Computed values

Crystal & Symmetry & Case & Theory & Remark & Result & measured \\
\hline
La$_{2}$PdGa$_{8}$ & P4/mmm, tetragonal & - & r2SCAN & - & field gradient Vzz (La) 0.29 ×10²¹ V/m²; field gradient's asymmetry (La) 0.00; quadrupole coupling size (La) 1.42 MHz; highest NQR line (La) 0.305 MHz; field gradient Vzz (Pd) -2.46 ×10²¹ V/m²; field gradient's asymmetry (Pd) 0.00 & - \\
C$_{18}$H$_{13}$NO$_{2}$ & P$\bar{1}$, triclinic & - & r2SCAN+rVV10 shifted to the HSE06 gap & - & refractive index at long wavelengths 1.92; electronic permittivity 3.68; refractive index at 589 nm 2.10; birefringence at long wavelengths 0.518; birefringence at 589 nm 0.815; onset of direct absorption at 1 per μm 2.32 eV & - \\
m-zirconium(IV) oxide & - & $\mathrm{Ca_{Zr}}$ & HSE06 & - & metastable transition level above valence band (-1/-2) 0.85 eV; metastable transition level below conduction band (-1/-2) 4.36 eV & - \\
Cr$_{2}$TiS$_{4}$ & C2/m, monoclinic & - & r2SCAN & - & mean Bader charge (Cr) 1.35 e; mean Bader charge (Ti) 1.60 e; mean Bader charge (S) -1.07 e & - \\
ordered In$_{0.625}$Al$_{0.375}$As & Cm, monoclinic & $\mathrm{Vac_{In}}$ (q = 0) (site 2 of 5), 32-atom simulation cell & r2SCAN & - & net spin moment of the cell 1.09 μB; largest spin moment on one atom 0.381 μB & - \\
rock-salt HfN & Fm-3m & - & PBE+D3 & - & energy of formation -1.81 eV/atom & formation enthalpy -373.6 kJ/mol (298 K, Kubaschewski thermochemical tables) \\
Cr$_{4}$Al$_{13}$Si$_{4}$ & F$\bar{4}$3m, cubic & - & r2SCAN & - & net moment 0.11 μB/atom & - \\
(10$\bar{1}$1)-oriented Au$_{2}$InGa$_{2}$ surface & P6$_{3}$/mmc, hexagonal & InGa-terminated, with Au beneath and, on the other side, Ga-terminated, with Ga beneath & r2SCAN & - & mean surface energy 0.91 J/m²; mean tensile surface stress averaged over directions 0.0 N/m & - \\
SrLa4Te5 & I4/mmm & (100) surface, 9.1 Å film & AM05 & - & density of states within about 0.2 eV of the Fermi level 0.682 states/eV per atom & - \\
RuAgO$_{4}$ & C2/c, monoclinic & $\mathrm{Co_{Ru}}$, 1 in every 4 substituted & TM & doubtful: it includes the strain energy of another functional's geometry & substitution energy 1.65 eV & - \\
PbHfO$_{3}$/CaHf$_{x}$Ti$_{1-x}$O$_{3}$ (x = 0.75) heterojunction, pseudomorphic on NdScO$_{3}$(001) & - & - & a dielectric-dependent hybrid + SOC & - & hole barrier from the first layer into the second 0.969 eV; computed first layer's gap 3.099 eV; computed second layer's gap 4.964 eV & - \\
Sr$_{3}$Au$_{4}$Zn$_{2}$In$_{2}$ & P$\bar{3}$m1, trigonal & - & r2SCAN & - & permittivity at 633 nm (ε1) -7.8; permittivity at 633 nm (ε2) 14 & - \\